Computed values

linear response in PBEsol run on tetragonal OsMoBaP2 (space group I-4m2) finished: λ_ep = 0.58
r2SCAN+rVV10 run on NaLi2Zn3P3 (space group R3m) finished: volume = 16 A^3/atom
PBEsol run on MgZnSSe (space group P3m1), at 3 GPa finished: lattice parameter a = 3.907 angstrom, lattice parameter c = 6.495 angstrom, D_calc = 3.881 g/cm³, nearest-neighbor distance averaged over all atoms = 2.382 angstrom, min. Se–1NN distance = 2.407 angstrom, longest Se–X distance (X = first-shell neighbor) = 2.469 angstrom
r2SCAN run on monoclinic Fe2OCl4 (space group P21/m) finished: magnetization M = 0.0 μB/atom
r2SCAN run on tetragonal SnRhMnMg (space group I-4m2) finished: maximum magnetic moment on an individual atom = 3.99 Bohr magnetons, volume magnetization μ_0M = 0.72 T, absolute spin polarisation at the Fermi level = 16 %
r2SCAN run on orthorhombic LaSi2P2N7 (space group Pmn21) finished: D_calc = 4.26 g/cm³, signed distance to the hull of all other phases (positive above) = -10 meV atom⁻¹, atomization energy per atom = 5.65 eV per atom
HSE06 run on cotunnite-type PbBr2 (space group Pnma) finished: calculated band gap = 4.0 eV [lab value: band gap = 4.23 eV (from exciton spectrum)]
r2SCAN run on tetragonal InCu2Sc2 (space group P4/mbm) finished: transport spin polarization (negative if minority spins dominate) = 0.0 %, ω_p,min over all directions = 2.85 eV, plasma frequency maximized over polarization directions = 5.61 eV, ρλ product = 13.1 10⁻¹⁶ Ω m², minimum ρλ over the transport axes = 7.2 10⁻¹⁶ Ω m², (ρλ)_max (worst axis) = 22.4 10⁻¹⁶ Ω m²
PBEsol run on InGaAl2N4 (space group I-4) finished: frequency of the lowest Γ-point optical mode (negative values denote imaginary frequencies) = 175.2 cm-1, mean phonon thermal conductivity κ_ph at a temperature of 300 K = 58.75 W m-1 K-1, κ_ph(300 K) perpendicular to the c axis = 60.44 W m-1 K-1, c-axis lattice thermal conductivity at 300 K = 55.38 W m-1 K-1, direction-averaged lattice contribution to the thermal conductivity at 300 K with every element isotopically pure = 60.00 W m-1 K-1
r2SCAN+U run on orthorhombic NbCoLiO4 (space group Cmc21) finished: maximum magnetic moment on an individual atom = 2.56 Bohr magnetons, volume magnetization μ_0M = 0.00 T, E(lowest non-FM order) − E(FM) = -2 meV per magnetic atom
r2SCAN+U run on orthorhombic CrO2 (space group Pbcn) finished: maximum magnetic moment on an individual atom = 1.97 Bohr magnetons, volume magnetization μ_0M = 0.83 T, absolute spin polarisation at the Fermi level = 100 %, E(lowest non-FM order) − E(FM) = 72.9 meV per magnetic atom [lab value: CrO2 (P42/mnm): saturation magnetisation = 0.628 T (approximate value)]
r2SCAN run on hexagonal InRhLi (space group P63/mmc) finished: D_calc = 8.30 g/cm³, atomization energy per atom = 3.55 eV per atom, DOS at the Fermi level = 0.35 per eV per atom
r2SCAN run on hexagonal Ag3BaRa2P3 (space group P-62m) finished: magnetization M = 0.0 μB/atom
PBEsol run on cubic BeTe (space group F-43m) finished: Poisson's ratio ν_H in the Hill approximation = 0.222, v_L (polycrystal) = 4.748 km/s, transverse elastic wave velocity in the polycrystal = 2.837 km/s, elastic-constant Debye temperature T_D = 333.6 K
r2SCAN+U run on orthorhombic VRb2O3 (space group Cmcm), species: O2, start: crystal finished: first-step gravimetric O2 capacity = 1.8 %
r2SCAN run on hexagonal TiS (space group P-6m2) finished: volume = 15 A^3/atom [lab value: TiS (R-3m): volume = 14.86 Å³/atom (diffraction)]